Computed values

| Compound | Symmetry | System | Theory | Remark | Result | experimental value |
|---|---|---|---|---|---|---|
| Ge (germanium) | - | migration of the Sn interstitial, diamond-cubic, net charge 0 | RPA+ on HSE06's orbitals | The lowest form's or the saddle's largest moves, in the smaller cell and then in HSE06, add up to over 0.8 Å, so HSE06's value is less sure; The program warned of gap_may_close | migration barrier (in all three dimensions) 0.96 eV | - |
| Sc4AsPTe2 | P2/m | - | DFT (r2SCAN) | - | permittivity at 633 nm (ε1) 6.3; permittivity at 633 nm (ε2) 9.1 | - |
| Ni$_3$PdPt$_4$Sn$_4$ intermetallic | #8 | - | SevenNet-l3i5 (machine-learned potential) | - | formation energy -0.31 eV/atom | - |
| InAuSb2 | Cmmm | - | hybrid DFT (HSE06) | doubtful: it includes the strain energy of another functional's geometry | formation energy -0.03 eV/atom | - |
| cubic lithium sulfide (111) on cubic rubidium hexachloroplatinate (111) | - | - | r2SCAN+rVV10 | - | work of separation 0.36 J/m²; shortest distance across 2.60 Å; interface dipole -0.14 eV | - |
| γ-Mg$_{17}$Al$_{12}$ | - | - | DFT (r2SCAN) | - | superconducting temperature at other mu star (0.10) 0.00 K; superconducting temperature at other mu star (0.16) 0.00 K | - |
| MgIn$_2$Ge (magnesium indium germanide) | #123 | - | DFT (r2SCAN) | - | states at the Fermi level 0.42 per eV per atom | - |
| BiNi$_2$O$_4$ (bismuth nickel oxide) | #227 | - | r2SCAN+U | - | log moment slope with log volume 0.23; hydrostatic bulk modulus 159 GPa | - |
| Cu$_2$Al$_2$Te$_3$Se | #5 | Si at the Al position | r2SCAN+rVV10 with HSE06 band edges | - | unpaired electrons (charge +1) 0.00; unpaired electrons (charge 0) 1; unpaired electrons (charge -1) 0.00 | - |
| Sr6Cu3P5 | P42mc | - | r2SCAN+rVV10 | - | calculated band gap 1.23 eV | - |
| CsTaF$_6$ (caesium hexafluorotantalate) | #166 | at the lattice parameters of RbTaF$_6$ | DD-r2SCANH | - | onset of strong absorption (10 per μm) 12.31 eV; reflectance at 589 nm 3.001 %; refractive index at 589 nm 1.419; extinction coefficient at 589 nm 0.000; refractive index at 193 nm 1.468; extinction coefficient at 193 nm 0.000 | - |
| Ba$_2$NiPd intermetallic | #160 | - | r2SCAN+rVV10 | - | magnetisation 0.012 T; spin polarisation at Fermi level -47 % | - |
| Dy$_6$FeTe$_2$ (dysprosium iron telluride) | #189 | - | r2SCAN+rVV10 | - | permittivity at 633 nm (ε1) 1.7; permittivity at 633 nm (ε2) 14 | - |
| Ca$_2$CuO$_2$F$_2$ | #139 | - | SevenNet-l3i5 (machine-learned potential) | - | volume 13.2 Å³/atom | - |
| pyrochlore lanthanum zirconate (110) on orthorhombic yttrium orthoaluminate (001) | - | - | r2SCAN+rVV10 | - | work of separation 1.18 J/m²; shortest distance across 1.90 Å; interface dipole -0.225 eV | - |
| half-Heusler ScPdSb | - | - | vdW-DF-cx | - | calculated band gap 0.26 eV | band gap = 0.23 eV |
| GeTeSe | #1 | - | r2SCAN+rVV10 | - | hydrostatic bulk modulus 15.8 GPa | - |
| Gd$_2$ZnO$_4$ (gadolinium zinc oxide) | #12 | - | DFT (r2SCAN) | - | magnetic moment 0.00 μB/atom | - |
| PtSiS | #29 | - | r2SCAN + spin-orbit coupling | - | undoped conductivity over relaxation time (900 K) 0.0017 ×10¹⁸ per Ω m s | - |
| Tl$_4$CaU$_3$O$_{12}$ (thallium calcium uranium oxide) | #229 | - | r2SCAN shifted to the HSE06 gap + spin-orbit coupling | - | onset of direct absorption at 10 per μm 3.73 eV; direct absorption at 589 nm 0.00 per μm; efficiency of an ideal solar cell 0.5 μm thick by direct absorption 2.7 % | - |
| Ba6Bi2NSe | P21/c | - | r2SCAN+rVV10 | - | calculated band gap 0.00 eV | - |
| ScTi5N4 | C2/m | (100) surface, ending in Ti over TiN | DFT (r2SCAN) | - | work function 3.39 eV | - |
| EuZn$_7$Ni$_8$(CN)$_{32}$ | #5 | - | DFT (r2SCAN) | - | calculated band gap 0.54 eV | - |
| PbP (lead phosphide) | #12 | - | r2SCAN+rVV10 | - | mean distance from the Pb site to its 4 nearest neighbours 3.202 Å | - |